r²SCAN+rVV10 predicts that the thallium cerium vanadium selenide Tl$_{3}$Ce$_{2}$VSe$_{6}$ (C2/m, #12) has an E$_{form}$ of -1.27 eV/atom.
r²SCAN+rVV10 predicts that the Sb(0001)/Ba$_{3}$Nb$_{2}$O$_{8}$(0001) interface (remark: this method failed a lab check: work of separation) has a work per unit area to separate the interface into two free surfaces of 0.23 J/m^2.
HSE06 gives C$_{B}$ in yttrium tungsten boride YWB$_{4}$ (Pbam, #55) (Wyckoff site 4h, x = 0.13, y = 0.97, z = 0.5) a (+/0) donor level above the valence band of 0.42 eV and a (+/0) donor level below the conduction band of 0.00 eV.
r²SCAN+rVV10 gives RbScGeCl₆ (No. 149) a theoretical smallest valence-to-conduction band gap at the same k-point of 3.425 eV.
r²SCAN gives the La-Mg-Ni compound La$_{2}$MgNi$_{2}$ (P4/mbm, #127) an electron–phonon coupling constant λ of 0.64, a partial λ of the lowest three phonon branches relative to λ$_{tot}$ of 18 %, a superconducting transition temperature of 2.0 K, an anisotropic superconducting transition temperature of 2.0 K, a McMillan superconducting critical temperature of 2.2 K and an Allen–Dynes T$_{c}$ of 2.2 K.
r²SCAN predicts that WCrMn (Imma) has a bulk resistivity times mean free path along the axis where the product is largest of 15.5 ×10⁻¹⁶ Ω m².
r²SCAN gives the Hf-Pd-Zn compound Hf$_{8}$Pd$_{3}$Zn (P4/mmm, #123) a perceptual lightness L* of 78, a color coordinate a* of 5, a yellowness (b*) of -1 and a chroma in the CIE L*a*b* colour space of 5.
r²SCAN+rVV10 with HSE06 band edges predicts that V$_{As}$ in strontium aluminum arsenide Sr$_{3}$Al$_{2}$As$_{4}$ (C2/c, #15) (crystallographic site 8f, atomic coordinates (0.16, 0.08, 0.57)) (remark: further charges may be stable) has a zero-phonon line (ZPL) for hole capture at q = 0 of 1.08 eV, a reorganization energy for hole capture by the q = 0 defect of 0.34 eV, an average vibrational quantum for hole capture by a center of charge 0 of 25 meV, a lower limit of the Huang-Rhys parameter for hole capture at q = 0 of 14.0, a classical barrier for nonradiative hole capture in charge state 0 of 0.39 eV and a peak emission energy E$_{em}$ for hole capture at charge 0 (if radiative) of 0.73 eV.
r²SCAN+U gives Rb3Ag2NpBr9 (P-3m1) a magnitude of m$_{s}$(Np) with SOC of 2.91 Bohr magnetons.
r²SCAN+rVV10 predicts that a-(HfO$_{2}$)$_{0.514}$(La$_{2}$O$_{3}$)$_{0.215}$(Al$_{2}$O$_{3}$)$_{0.174}$(SiO$_{2}$)$_{0.097}$ (remark: a learned potential made the glass) has an amorphous limit of thermal conductivity (Cahill–Pohl) at 300 K of 0.88 W m-1 K-1, a glass-limit thermal conductivity from Cahill's formula for T ≫ Θ$_{D}$ of 0.98 W m-1 K-1, a longitudinal acoustic velocity of 4.92 km s⁻¹ and a transverse speed of sound of 2.54 km s⁻¹.
r²SCAN gives the lithium barium aluminum fluoride LiBaAlF$_{6}$ (P2$_{1}$/c, #14) a minimal coincident interface area (MCIA) with Ge(001) at 2% tolerance of 193 Å² and a misfit strain for the best simple lattice match to Ge(001) of 11.5 %.
r²SCAN+U predicts that the thallium yttrium copper oxide TlY$_{2}$Cu$_{3}$O$_{6}$ (C2/m, #12) has a theoretical smallest direct band-gap energy E$_{g}$,dir of 1.53 eV and a theoretical band-gap energy (incl. SOC) of 1.53 eV.
r²SCAN+rVV10 predicts that Ga(NO2)(NO3)4 (C2) has an atomic volume of 12.1 Å³/atom. When Ga(NO2)(NO3)4 (C2) is measured, the volume is 12.78 Å³/atom (173 K, diffraction).
HSE06 + spin-orbit coupling gives electrons in B2AsP (I-42d) a thermopower at 300 K for a doping level of 1e+18 cm⁻³ of -473 μV K⁻¹, a thermopower at 300 K for a doping level of 1e+19 cm⁻³ of -284 μV K⁻¹, a thermopower at 300 K for a doping level of 1e+20 cm⁻³ of -135 μV K⁻¹ and a thermopower at 300 K for a doping level of 1e+21 cm⁻³ of -38 μV K⁻¹.
r²SCAN gives Y5Fe2S2 (Cmcm) an average QTAIM charge of Y of 1.32 e, an average QTAIM charge of Fe of -1.65 e and an average QTAIM charge of S of -1.66 e.
PBEsol predicts that Cu2ZnGeTe4 (I-42m) (-1.5% uniaxial strain along [100]) has a lowest ω$_{opt}$(Γ) (< 0 if imaginary) of 50.90 cm⁻¹.
r²SCAN+U+rVV10 shifted to the HSE06 gap gives FrTlMnCl4 (P21/m) a static refractive index n(0) of 1.82, an ε$_{∞}$ of 3.30, an optical constant n at 589 nm of 1.86, a long-wavelength Δn of 0.046, a birefringence Δn at 589 nm of 0.051 and an Abbe number of 30.
r²SCAN+rVV10 predicts that the barium silver hafnium selenide Ba$_{2}$AgHfSe$_{5}$ (Cmc2$_{1}$, #36) has a DOS(E$_{F}$) of 0.36 per eV per atom.
r²SCAN+U predicts that K$_{2}$CoCr$_{4}$O$_{14}$·2H$_{2}$O (P-1, #2) has an E$_{form}$ of -1.62 eV/atom.
r²SCAN+rVV10 predicts that Mg2HgTe3 (Cc) (at 300 K) has an a-axis lattice thermal conductivity of a single 100 nm grain of 0.70 W m-1 K-1, a lattice thermal conductivity along the b axis within a single 100 nm grain of 0.58 W m-1 K-1 and a κ$_{L}$ ∥ c (within one 100 nm grain) of 0.80 W m-1 K-1.
r²SCAN+rVV10 gives C$_{N}$ (site 6 of 8) in gallium aluminum nitride Ga$_{7}$AlN$_{8}$ (P3m1, #156) (C doping level: 12.5%) a theoretical energy gap between occupied and unoccupied states of 0.000 eV.
r²SCAN+rVV10 gives the magnesium uranium iodide MgUI$_{6}$ (C2/c, #15) a n(U 6d) per atom summed over filled states of 2.4, a n(U 5f) per atom summed over filled states of 2.9, an occupied U 5f band center relative to the valence band maximum of -0.61 eV, a n(I 5p) per atom summed over filled states of 5.3 and an occupied I 5p band center relative to the valence band maximum of -1.98 eV.
r²SCAN+U gives tetragonal PbVO$_{3}$ (600 K) a κ$_{L}$ of 5.2 W m-1 K-1, a phonon thermal conductivity of the isotopically pure crystal of 5.2 W m-1 K-1, a κ$_{lat}$ (grain size 100 nm) of 3.7 W m-1 K-1, a phonon thermal diffusivity D$_{ph}$ of 1.8 mm²/s, a volumetric heat capacity at constant volume of 2.83 MJ/(m³ K) and a heat-capacity-weighted anharmonic linewidth-to-frequency ratio in percent of 4.0.
HSE06 predicts that MgCdSi2P4 (I-4) (-2.4% biaxial strain in the (001) plane) has an atomic volume of 20.6 Å³/atom.
r²SCAN+U+rVV10 predicts that the thallium chromium bromide Tl$_{3}$CrBr$_{6}$ (P2$_{1}$/c, #14) has an occupied Br 4p band center relative to the valence band maximum of -1.91 eV.
r²SCAN+rVV10 predicts that the sodium magnesium aluminum sulfide NaMg$_{2}$AlS$_{4}$ (I-42m, #121) has a theoretical smallest valence-to-conduction band gap at the same k-point of 4.075 eV.
PBEsol predicts that ZrRuSe (F-43m) (on the lattice of ZrRuTe) has a lowest ω$_{opt}$(Γ) (< 0 if imaginary) of 128.9 cm⁻¹.
r²SCAN gives a Pt$_{7}$Cu contact on Si(110) an interface energy per unit area of -2.96 J/m^2.
r²SCAN+DMFT at 600 K with a fixed double counting predicts that the Fe-Pd compound Fe$_{3}$Pd (Fm-3m, #225) (double counting: fixed, bands: r2scan, kelvin: 600) has a percentage of magnetic-ion-derived states at the poorer edge of the DMFT gap E$_{g}$, reported as 0 if E$_{g}$ is zero or set by a wide band of 0.00 % and a site-averaged persistent magnetic moment μ_Fe in DMFT of 2.30 Bohr magnetons.
r²SCAN+rVV10 predicts that IrP2O5 (P1) has an E$_{form}$ of -1.80 eV/atom.
r²SCAN predicts that the silver zinc fluoride Ag$_{3}$ZnF$_{7}$ (Cm, #8) has a G-modulus of 16.0 GPa, a Young's modulus of 43.8 GPa, a Poisson's coefficient ν of 0.37, a density ρ of 5.81 g cm⁻³, a B of 45.4 GPa and an elastic anisotropy index Aᵁ of 3.1.
r²SCAN+rVV10 with HSE06 band edges gives Cl$_{S}$ in P$_{2}$TeS$_{6}$ (R3, #146) (Wyckoff position 9b at (-0.01, 0.31, 0.97)) an unpaired-spin count for q = +1 of 0.00, an unpaired-spin count for q = 0 of 1 and an unpaired-spin count for q = -1 of 0.00.